Simulation summary

compound	symmetry	case	experiment	functional	result
Y2FeGa6	#225	transition: Curie	-	PBE linear response	Curie-Weiss temperature from linear response 232 K; magnon bandwidth from linear-response theory 144 meV
Fe(OH)2F	#5	transition: Néel	-	r²SCAN linear response	Curie-Weiss temperature from linear response -673 K; magnon bandwidth from linear-response theory 82 meV; spin-wave speed c from linear-response exchange parameters 27.4 km/s
Mn6Fe3Se10	#21	transition: Curie	-	r²SCAN linear response	Curie-Weiss temperature from linear response -943 K; magnon bandwidth from linear-response theory 162 meV; spin wave stiffness coefficient calculated by the linear-response method 321 meV Å²
Tl2Mn3Se4	#72	transition: Néel	-	r²SCAN linear response	Curie-Weiss temperature from linear response -1424 K
Heusler Co2MnGe	-	transition: Curie	Co2MnGe (Fm-3m): spin-wave stiffness = 380 meV Å² (film, 298 K, Brillouin light scattering)	PBE linear response	Curie-Weiss temperature from linear response 925 K; magnon bandwidth from linear-response theory 679 meV; spin wave stiffness coefficient calculated by the linear-response method 654 meV Å²
LiMnAuAl	#216	transition: Curie	-	r²SCAN linear response	Curie-Weiss temperature from linear response 1357 K; magnon bandwidth from linear-response theory 224 meV
Mn2Se2S	#12	transition: Curie	-	r²SCAN linear response	Curie-Weiss temperature from linear response 609 K; magnon bandwidth from linear-response theory 126 meV; spin wave stiffness coefficient calculated by the linear-response method 340 meV Å²
CrVO3F	#38	transition: Curie	-	r²SCAN+U linear response	Curie-Weiss temperature from linear response 174 K; magnon bandwidth from linear-response theory 313 meV
CrSiTe3	#148	transition: Curie	spin stiffness = 20 meV Å² (give or take 3, a mean over directions, at low temperatures, from magnetisation by Bloch's law, on single crystals)	PBE linear response	Curie-Weiss temperature from linear response 130 K; magnon bandwidth from linear-response theory 45 meV; spin wave stiffness coefficient calculated by the linear-response method 78 meV Å²
Fe2O(PO4)	#15	transition: Néel	-	PBE+U linear response	Curie-Weiss temperature from linear response -128 K; magnon bandwidth from linear-response theory 73 meV; spin-wave speed c from linear-response exchange parameters 15.3 km/s
Ca2ReTcO6	#14	transition: Curie	-	r²SCAN linear response	Curie-Weiss temperature from linear response -807 K; magnon bandwidth from linear-response theory 215 meV
Ba2Ru2O7	#5	transition: Néel	-	r²SCAN linear response	Curie-Weiss temperature from linear response -615 K; magnon bandwidth from linear-response theory 140 meV; spin-wave speed c from linear-response exchange parameters 48.7 km/s